Calculated properties

HSE gives Cu$_2$ZnSiS$_2$Te$_2$ (C2) a cell volume per atom of 22 Å³/atom.
Measurements on unstrained TiSi2 (Fddd) find a volume of 14.14 Å³/atom (diffraction). GGA-PBEsol gives C54 TiSi$_2$ (Fddd) (+2.4% strain applied along the [100] axis) a cell volume per atom of 14 Å³/atom.
r²SCAN predicts that NiOsF$_6$ (R$\bar{3}$) has a cell volume per atom of 12 Å³/atom.
GGA-PBEsol gives AsSbSeTe2 (C2) (at 4 GPa) a cell volume per atom of 25 Å³/atom.
r²SCAN+rVV10 gives FrAuI$_3$ (I4/mmm) a cell volume per atom of 41 Å³/atom.
r²SCAN predicts that Zr2CuAu (P4mm) has a cell volume per atom of 19 Å³/atom.
r²SCAN+U predicts that NiPdF4 (P21) has a cell volume per atom of 12 Å³/atom.
r²SCAN predicts that La$_2$Pt$_3$Zn$_6$ (P$\bar{6}$2m) has a cell volume per atom of 19 Å³/atom.
As measured, KNbO3 (P4mm) has a volume of 12.98 Å³/atom (diffraction). SevenNet-0+D3(BJ) (machine-learned potential) gives rhombohedral perovskite KNbO$_3$ a cell volume per atom of 13 Å³/atom.
GGA-PBEsol predicts that ordered Hf$_{0.5}$Ti$_{0.5}$W$_3$ (Cmmm) has a cell volume per atom of 16 Å³/atom.
r²SCAN gives Sc2TiN3 (P-3m1) a cell volume per atom of 11 Å³/atom.
rev-vdW-DF2 gives ordered SnS$_{1.25}$Te$_{0.75}$ (P3m1) (+1% strain applied along the [1$\bar{1}$00] axis) a cell volume per atom of 26 Å³/atom.
LDA predicts that SrPdCuGe₂ (I4̄m2, #119) has a cell volume per atom of 18 Å³/atom.
r²SCAN+rVV10 predicts that C$_{18}$H$_{14}$BrN$_3$O$_2$ (P$\bar{1}$) has a cell volume per atom of 10 Å³/atom.
SOGGA gives In8As7Sb (I-42m) a cell volume per atom of 29 Å³/atom.
r²SCAN gives Zr$_2$PtAl$_3$ (P6$_3$/mmc) a cell volume per atom of 17 Å³/atom.
SevenNet-l3i5 (machine-learned potential) gives Cs$_2$LaBiS$_4$ (P2/m) a cell volume per atom of 32 Å³/atom.
Experiment gives AuIn2 (Fm-3m) a volume of 22.91 Å³/atom (diffraction). r²SCAN gives AuIn$_2$ (P2$_1$/m) a cell volume per atom of 22 Å³/atom.
MACE-MPA-0+D3(BJ) (machine-learned potential) gives LiGaSTe (Cc) a cell volume per atom of 24 Å³/atom.
r²SCAN gives La$_2$Au$_4$AlSi$_3$ (P$\bar{4}$m2) a cell volume per atom of 20 Å³/atom.
r²SCAN gives Ta$_3$FeRu$_2$ (P4/mmm) a cell volume per atom of 15 Å³/atom.
r²SCAN+rVV10 predicts that HfRu2Si2 (I4/mmm) has a cell volume per atom of 15 Å³/atom.
Experimentally, SnO2 (P42/mnm) has a volume of 11.91 Å³/atom (diffraction). r²SCAN gives rutile SnO$_2$ a cell volume per atom of 12 Å³/atom.
HSE predicts that CdGa$_4$Sb$_4$S (R3m) (+0.8% strain applied along the [11$\bar{2}$0] axis) has a cell volume per atom of 28 Å³/atom.